Calculated properties

| Formula | Symmetry | Case | experiment | Method | Remark | Result |
|---|---|---|---|---|---|---|
| Ta₂AlC | No. 160 | - | Ta2AlC (MAX phase, P63/mmc): bulk modulus = 251 GPa | r2SCAN meta-GGA | - | bulk modulus 207 GPa |
| GaVO₄ | No. 88 | - | - | HSE06 hybrid DFT | doubtful: it relaxed to a cell whose proportions differ from the given one's by over 8% | elastic constant C13 14.97 GPa; elastic constant C33 10.59 GPa; elastic constant C44 11.42 GPa; Poisson's ratio (Hill average) 0.225; longitudinal speed of sound in a polycrystal 4.321 km/s; transverse speed of sound in a polycrystal 2.575 km/s |
| orthorhombic SiSe₂ | No. 72 | - | volume = 28.25 Å³/atom (diffraction) | HSE06+D3 | - | volume 26.3 Å³ per atom |
| Th₃Ni₃As₄(321) surface | No. 220 | ISPIN = 1 | - | r2SCAN meta-GGA | - | surface energy 1.49 J/m² |
| film of amorphous La₀.₅Sc₀.₅O₁.₂₉N₀.₁₄ on GaN | - | - | - | r²SCAN with hybrid band edges | a learned potential made the glass; this method failed a lab check: barrier for electrons | electron barrier 1.659 eV |
| C₆H₁₆F₆N₂OTi | No. 2 | - | - | r²SCAN+rVV10 | - | energy above hull 117 meV/atom; cohesive energy 4.34 eV/atom; density 1.90 g/cm³ |
| C-terminated Ti₃AlC(001) (antiperovskite type) covered by Ta(110) | - | - | - | r²SCAN+rVV10 | - | work of separation 4.28 J/m²; work of adhesion (at most twice the metal's surface energy) 4.28 J/m²; contact angle 60.1 degrees; spacing 1.71 Å |
| RbSc₅Te₈ | No. 12 | - | - | r2SCAN meta-GGA | - | r2SCAN gap without the coupling 0.60 eV |
| YRh₂Al₃ | No. 191 | - | - | r2SCAN meta-GGA | - | unscreened plasma energy of free electrons 4.83 eV; least unscreened plasma energy over polarisations 3.83 eV; lowest plasmon 16.50 eV; plasmonic quality −ε1/ε2 at 633 nm 0.42; sunlight absorbed by an opaque piece 40 %; daylight through a 10 nm film 43 % |
| In₆P₃BiSb₂ | No. 156 | - | - | r2SCAN meta-GGA | - | formation energy -0.20 eV per atom |
| h-BN | P63/mmc | B on N's site next to interstitial H | - | HSE06 hybrid DFT | B_N(+1) may not be converged | binding energy (positive if they attract) (Fermi level at the valence band's top) -0.14 eV |
| matlockite-type BaFCl | No. 129 | +1.2% shear, axes [001] and [110] | unstrained BaFCl (tetragonal, P4/nmm): refractive index = 1.64 (at 589 nm, single index listed) | r2SCAN meta-GGA | - | lowest optical phonon at the zone centre (negative if imaginary) 81.83 cm⁻¹; mean electronic relative permittivity 2.815; long-wavelength refractive index (mean over directions) 1.678 |